Simulation summary

Within r²SCAN+rVV10, TaNbRu2 (P4/mmm) is found to have a formation enthalpy of -0.32 eV per atom.
monoclinic Ni3Mo2O11Te (C2/m) was studied in r²SCAN+U, where its atomic volume equals 12.1 Å3/atom. In the lab, it shows a volume of 12.08 Å³/atom (293 K, diffraction).
A two-dimensional crystal of ordered AlSe0.5S0.5 (biaxial in-plane strain ε = +2%) was studied in LDA, where its electron effective mass m* equals 0.47 mₑ.
hexagonal Mn2NbScSi2 (P-62m) was studied in r²SCAN, where its maximum local magnetic moment equals 3.12 Bohr magnetons, its Js equals 0.00 T, its modulus of the electron spin polarization P(EF) equals 0.0 % and its ferromagnetic stabilization energy relative to the lowest competing magnetic order equals -11 meV per magnetic atom.